First-principles data

crystal	symmetry	system	experimental value	method	volume [Å³ per atom]
Pa2CoP2	P63/mmc	-	-	DFT (r2SCAN)	18.6
CuAl	P213	-	CuAl (C2/m): volume 14.03 Å³/atom (diffraction)	DFT (r2SCAN)	13.3
NaSrIrH6	F-43m	-	-	DFT (r2SCAN)	11.5
LiCrSn2Se6	C2/m	-	-	r²SCAN+rVV10	23.7
wurtzite CuCl	-	-	volume 21.25 Å³/atom (diffraction)	RPBE	21.9
GeSi9	R3m	-	-	DFT (LDA)	20.0
NiPdZn2	P4/mmm	-	-	DFT (r2SCAN)	12.8
Ca2ZnN2	I4/mmm	at p = 16 GPa	Ca2ZnN2 (I4/mmm) at ambient pressure: volume 16.26 Å³/atom (diffraction)	DFT (PBE)	14.1